With r²SCAN, we obtain for trigonal Hg3Mg3S5Te [P3m1] (on the lattice of Cd3Mg3S5Te) (remark: without LO-TO splitting) a highest Γ-point phonon frequency of 382 cm^-1.
With r2SCAN+rVV10, we obtain for tetragonal potassium hexabromotellurate (remark: has imaginary modes; without LO-TO splitting) a highest Γ-point phonon frequency of 194 cm^-1.
With HISS, we obtain for L12 NbRu3 (+2% uniaxial strain along [001]) (remark: without LO-TO splitting) a highest Γ-point phonon frequency of 213 cm^-1.
With GGA-PBEsol, we obtain for HfS2 [Pbca] (remark: without LO-TO splitting) a highest Γ-point phonon frequency of 392 cm^-1. As measured, HfS2 (P-3m1) has a highest zone-centre phonon of 336 cm⁻¹ (single crystal, Raman scattering).
Calculations on L1₂-ordered Pt3Ag with AM05 (remark: without LO-TO splitting) yield a highest Γ-point phonon frequency of 208 cm^-1.
Calculations on LaBiSc2O6 [Imm2] with r²SCAN (remark: without LO-TO splitting) yield a highest Γ-point phonon frequency of 684 cm^-1.
With MACE-MPA-0 (machine-learned potential), we obtain for Hf4ZnC3 [P63/mmc] (remark: without LO-TO splitting) a highest Γ-point phonon frequency of 626 cm^-1.
With PET-OMat-S+D3(BJ) (machine-learned potential), we obtain for tetragonal osmium tetroxide [I-42m] (at 6 GPa) (remark: without LO-TO splitting) a highest Γ-point phonon frequency of 1019 cm^-1.